Computed values

Crystal  Space group  System  Functional  Remark  Result  experiment
Th2CuTe6  P21/m  -  r2SCAN+rVV10  -  ratio of the largest to the intermediate principal plasma frequency 16.1  -
AlB2-type MoB2  -  pressure: 20 GPa  PBEsol  -  stiffness matrix element C13 321.5 GPa; stiffness matrix element C33 492.1 GPa; stiffness matrix element C44 211.7 GPa; Poisson's ratio νH in the Hill approximation 0.286; polycrystalline longitudinal sound velocity 9.136 km/s; transverse wave speed cT in a polycrystalline solid 5.002 km/s  -
NaAgBr2  P4/mmm  -  AM05  -  directional harmonic mean hole mass ⟨1/mh*⟩⁻¹ 0.586 mₑ  -
RuSr2TlO6  C2/m  -  r2SCAN  -  maximum local magnetic moment 1.59 μB; magnetic polarization J 0.00 T; energy advantage of parallel spin alignment over the best alternative arrangement -12 meV per magnetic atom  -
WZ InP  -  -  HSE06@PBE  -  calculated minimum direct band gap 1.149 eV  InP (P63mc): band gap = 1.42 eV (nanostructure, 300 K, photoluminescence)
In3Mg2Sb4Cl  I-4m2  -  a calculation of effective masses (r2SCAN on HSE06's structure, without spin-orbit coupling)  -  abs(Ev↑ − Ev↓) 0.00 eV; direction-averaged effective mass of electrons or holes, whichever is heavier (r2SCAN) 1.02 mₑ  -
CrSmSe3  Pnma  element: Cr  r2SCAN+U+V (U and V by linear response)  4f moments left out  maximum local magnetic moment (r2SCAN+U+V) 3.36 μB  -
AlHfB4(0001) surface  P6/mmm  -  r2SCAN  -  E_vac − EF 4.35 eV  -
CaC2  I4/mmm  -  DD-RSH-CAM  -  calculated VBM–CBM gap 3.83 eV  -
AuRhTh2  P21/m  -  r2SCAN  -  calculated density 12.68 g/cm³; decomposition energy (negative if stable) -6 meV atom⁻¹; energy of cohesion 6.03 eV atom⁻¹; total DOS at the Fermi energy 0.69 per eV per atom  -
H3C–Si–Si–CH3 dimers at −0.5% strain  -  -  r2SCAN ΔSCF with a full core hole  -  ΔBE(Si 2p, right atom) 0.28 eV  -
Ni2PAs  Amm2  Amm2 order with 39% unlike pairs  MACE-MPA-0 (machine-learned potential)  -  E_f -0.34 eV atom⁻¹  -
beta-PtAl  -  -  PBE  -  E_f -0.94 eV atom⁻¹  PtAl (P213): formation enthalpy = -47.95 kcal/mol (298 K)
Tl2GeTeO6  R3  -  r2SCAN+rVV10  -  calculated density 7.15 g/cm³; decomposition energy (negative if stable) -39 meV atom⁻¹; energy of cohesion 4.15 eV atom⁻¹  -
CdAu2O2  C2/c  -  r2SCAN  -  atomic volume 17.5 Å^3/atom  -
B2 AlNi  Pm-3m  -  PBEsol  -  B0 173 GPa  bulk modulus = 158 GPa